Computed values

Hf7B4C4 [Immm] by r²SCAN → energy above the convex hull 45 meV/atom, cohesive energy (E_coh) 7.65 eV/atom, total density of states (TDOS) at E_F 0.15 per eV per atom, Sommerfeld constant without mass enhancement 5.2 mJ/(mol K²), ρ 12.19 g/cc, formation energy E_f calculated with spin–orbit coupling (SOC) -0.996 eV/atom
ScCo6Ge4Si2 [P6/mmm] by r²SCAN → energy above the convex hull 58 meV/atom, cohesive energy (E_coh) 4.70 eV/atom, total density of states (TDOS) at E_F 0.36 per eV per atom, Sommerfeld constant without mass enhancement 10.9 mJ/(mol K²), ρ 7.66 g/cc
ScHf3 [Imm2] by r²SCAN → energy above the convex hull 10 meV/atom, cohesive energy (E_coh) 5.77 eV/atom, total density of states (TDOS) at E_F 0.63 per eV per atom, Sommerfeld constant without mass enhancement 5.92 mJ/(mol K²), ρ 10.63 g/cc, formation energy E_f calculated with spin–orbit coupling (SOC) 0.002 eV/atom
BaAgCuBr5 [C2/c] by r²SCAN+rVV10 → energy above the convex hull 65 meV/atom, cohesive energy (E_coh) 3.28 eV/atom, total density of states (TDOS) at E_F 0.31 per eV per atom, Sommerfeld constant without mass enhancement 5.84 mJ/(mol K²), ρ 4.89 g/cc
Ra6BiBr8 [R-3] by r²SCAN+rVV10 → energy above the convex hull 88 meV/atom, cohesive energy (E_coh) 3.73 eV/atom, total density of states (TDOS) at E_F 0.37 per eV per atom, Sommerfeld constant without mass enhancement 12.9 mJ/(mol K²), ρ 5.67 g/cc, formation energy E_f calculated with spin–orbit coupling (SOC) -2.095 eV/atom
Y2Ru3Ga4 [Fmmm] by r²SCAN → energy above the convex hull 114 meV/atom, cohesive energy (E_coh) 4.74 eV/atom, total density of states (TDOS) at E_F 0.56 per eV per atom, Sommerfeld constant without mass enhancement 11.88 mJ/(mol K²), ρ 7.81 g/cc
LaSc5In4 [P4/mmm] by r²SCAN → energy above the convex hull 111 meV/atom, cohesive energy (E_coh) 3.78 eV/atom, total density of states (TDOS) at E_F 0.48 per eV per atom, Sommerfeld constant without mass enhancement 11.3 mJ/(mol K²), ρ 5.73 g/cc
Fe5Pt6Zn [C2/m] by r²SCAN → energy above the convex hull 12 meV/atom, cohesive energy (E_coh) 5.28 eV/atom, total density of states (TDOS) at E_F 0.41 per eV per atom, Sommerfeld constant without mass enhancement 11.5 mJ/(mol K²), ρ 14.98 g/cc, formation energy E_f calculated with spin–orbit coupling (SOC) -0.359 eV/atom
ScMg2Zr [P4/mmm] by r²SCAN → energy above the convex hull 84 meV/atom, cohesive energy (E_coh) 3.26 eV/atom, total density of states (TDOS) at E_F 0.86 per eV per atom, Sommerfeld constant without mass enhancement 8.08 mJ/(mol K²), ρ 3.41 g/cc
Hf3Pd12Cu [P4/mmm] by r²SCAN → energy above the convex hull 9 meV/atom, cohesive energy (E_coh) 5.20 eV/atom, total density of states (TDOS) at E_F 0.39 per eV per atom, Sommerfeld constant without mass enhancement 14.7 mJ/(mol K²), ρ 12.62 g/cc, formation energy E_f calculated with spin–orbit coupling (SOC) -0.688 eV/atom
ω-hafnium (Hf) by r²SCAN → energy above the convex hull 34 meV/atom, cohesive energy (E_coh) 6.33 eV/atom, total density of states (TDOS) at E_F 0.67 per eV per atom, Sommerfeld constant without mass enhancement 1.58 mJ/(mol K²), ρ 13.44 g/cc, formation energy E_f calculated with spin–orbit coupling (SOC) 0.036 eV/atom; vs experiment: Hf (P63/mmc): cohesive energy 619.4 kJ/mol, density 13.09 g/cm³ (at STP); Hf (α, A3, P63/mmc): Sommerfeld coefficient 2.21 mJ/(mol K²)
Sr6Pd5 [Immm] by r²SCAN → energy above the convex hull 64 meV/atom, cohesive energy (E_coh) 3.35 eV/atom, total density of states (TDOS) at E_F 0.30 per eV per atom, Sommerfeld constant without mass enhancement 7.8 mJ/(mol K²), ρ 5.71 g/cc
ScTc2Be9 [P63/mmc] by r²SCAN → energy above the convex hull 0.0 meV/atom, cohesive energy (E_coh) 4.56 eV/atom, total density of states (TDOS) at E_F 0.22 per eV per atom, Sommerfeld constant without mass enhancement 6.1 mJ/(mol K²), ρ 4.53 g/cc
Mg6In5Ga [C2/m] by r²SCAN → energy above the convex hull 40 meV/atom, cohesive energy (E_coh) 2.19 eV/atom, total density of states (TDOS) at E_F 0.35 per eV per atom, Sommerfeld constant without mass enhancement 10.1 mJ/(mol K²), ρ 4.83 g/cc
Cu4Zn8Sn [I4/mmm] by r²SCAN → energy above the convex hull 91 meV/atom, cohesive energy (E_coh) 2.37 eV/atom, total density of states (TDOS) at E_F 0.30 per eV per atom, Sommerfeld constant without mass enhancement 9.1 mJ/(mol K²), ρ 7.97 g/cc, formation energy E_f calculated with spin–orbit coupling (SOC) -0.015 eV/atom
ZnTi9S16 [Pc] by r²SCAN → energy above the convex hull 8 meV/atom, cohesive energy (E_coh) 5.03 eV/atom, total density of states (TDOS) at E_F 0.31 per eV per atom, Sommerfeld constant without mass enhancement 19.0 mJ/(mol K²), ρ 3.46 g/cc; vs experiment: ZnTi9S16 (cubic face-centered): density 3.49 g/cm³ (calculated from lattice parameter, X-ray)
BaLa5P6 [C2/m] by r²SCAN+rVV10 → energy above the convex hull 86 meV/atom, cohesive energy (E_coh) 5.36 eV/atom, total density of states (TDOS) at E_F 0.65 per eV per atom, Sommerfeld constant without mass enhancement 18.2 mJ/(mol K²), ρ 4.91 g/cc
SrPd4Ag2 [I4/mmm] by r²SCAN → energy above the convex hull 66 meV/atom, cohesive energy (E_coh) 3.69 eV/atom, total density of states (TDOS) at E_F 0.30 per eV per atom, Sommerfeld constant without mass enhancement 5.04 mJ/(mol K²), ρ 9.43 g/cc
D023 HfAl3 [I4/mmm] by r²SCAN → energy above the convex hull 0.0 meV/atom, cohesive energy (E_coh) 4.72 eV/atom, total density of states (TDOS) at E_F 0.27 per eV per atom, Sommerfeld constant without mass enhancement 2.52 mJ/(mol K²), ρ 6.39 g/cc, formation energy E_f calculated with spin–orbit coupling (SOC) -0.439 eV/atom; vs experiment: density 6.31 g/cm³ (X-ray), formation enthalpy -148 kJ/mol (at 300 K, by direct drop calorimetry)
Mg4In2Ga [Immm] by r²SCAN → energy above the convex hull 81 meV/atom, cohesive energy (E_coh) 2.13 eV/atom, total density of states (TDOS) at E_F 0.27 per eV per atom, Sommerfeld constant without mass enhancement 4.41 mJ/(mol K²), ρ 4.20 g/cc
La6RuGa2 [P-62m] by r²SCAN → energy above the convex hull 37 meV/atom, cohesive energy (E_coh) 4.36 eV/atom, total density of states (TDOS) at E_F 0.93 per eV per atom, Sommerfeld constant without mass enhancement 19.80 mJ/(mol K²), ρ 6.80 g/cc
Pt4AuZn5 [P4/mmm] by r²SCAN → energy above the convex hull 4 meV/atom, cohesive energy (E_coh) 3.90 eV/atom, total density of states (TDOS) at E_F 0.22 per eV per atom, Sommerfeld constant without mass enhancement 5.2 mJ/(mol K²), ρ 14.97 g/cc, formation energy E_f calculated with spin–orbit coupling (SOC) -0.523 eV/atom
La8GeSb5 [I-4] by r²SCAN+rVV10 → energy above the convex hull 9 meV/atom, cohesive energy (E_coh) 4.98 eV/atom, total density of states (TDOS) at E_F 1.09 per eV per atom, Sommerfeld constant without mass enhancement 36.1 mJ/(mol K²), ρ 6.67 g/cc, formation energy E_f calculated with spin–orbit coupling (SOC) -1.277 eV/atom
Sc2NbB6 [P6/mmm] by r²SCAN → energy above the convex hull 0.0 meV/atom, cohesive energy (E_coh) 6.69 eV/atom, total density of states (TDOS) at E_F 0.18 per eV per atom, Sommerfeld constant without mass enhancement 3.78 mJ/(mol K²), ρ 4.75 g/cc
Sc3Cu [Pnma] by r²SCAN → energy above the convex hull 20 meV/atom, cohesive energy (E_coh) 4.13 eV/atom, total density of states (TDOS) at E_F 0.38 per eV per atom, Sommerfeld constant without mass enhancement 3.60 mJ/(mol K²), ρ 3.94 g/cc
HfCo2Ni [P4/mmm] by r²SCAN → energy above the convex hull 95 meV/atom, cohesive energy (E_coh) 5.35 eV/atom, total density of states (TDOS) at E_F 0.54 per eV per atom, Sommerfeld constant without mass enhancement 5.08 mJ/(mol K²), ρ 11.53 g/cc, formation energy E_f calculated with spin–orbit coupling (SOC) -0.239 eV/atom
Hf2ZrIr [P4/mmm] by r²SCAN → energy above the convex hull 105 meV/atom, cohesive energy (E_coh) 6.90 eV/atom, total density of states (TDOS) at E_F 0.80 per eV per atom, Sommerfeld constant without mass enhancement 7.60 mJ/(mol K²), ρ 13.39 g/cc, formation energy E_f calculated with spin–orbit coupling (SOC) -0.513 eV/atom
tungsten aluminum boride (WAlB) [Cmcm] by r²SCAN → energy above the convex hull 0.0 meV/atom, cohesive energy (E_coh) 6.24 eV/atom, total density of states (TDOS) at E_F 0.19 per eV per atom, Sommerfeld constant without mass enhancement 1.35 mJ/(mol K²), ρ 10.64 g/cc, formation energy E_f calculated with spin–orbit coupling (SOC) -0.302 eV/atom
Ba2Ag3Te4 [Cmce] by r²SCAN+rVV10 → energy above the convex hull 25 meV/atom, cohesive energy (E_coh) 3.65 eV/atom, total density of states (TDOS) at E_F 0.06 per eV per atom, Sommerfeld constant without mass enhancement 1.35 mJ/(mol K²), ρ 7.03 g/cc, formation energy E_f calculated with spin–orbit coupling (SOC) -0.977 eV/atom
La4CoAg [C2/c] by r²SCAN → energy above the convex hull 54 meV/atom, cohesive energy (E_coh) 3.96 eV/atom, total density of states (TDOS) at E_F 0.91 per eV per atom, Sommerfeld constant without mass enhancement 12.84 mJ/(mol K²), ρ 6.73 g/cc
ZrPd9In2 [P4/mmm] by r²SCAN → energy above the convex hull 11 meV/atom, cohesive energy (E_coh) 4.58 eV/atom, total density of states (TDOS) at E_F 0.45 per eV per atom, Sommerfeld constant without mass enhancement 12.6 mJ/(mol K²), ρ 11.06 g/cc
K3AgCu2F9 [P-3m1] by r²SCAN → energy above the convex hull 14 meV/atom, cohesive energy (E_coh) 3.69 eV/atom, total density of states (TDOS) at E_F 0.05 per eV per atom, Sommerfeld constant without mass enhancement 1.8 mJ/(mol K²), ρ 4.14 g/cc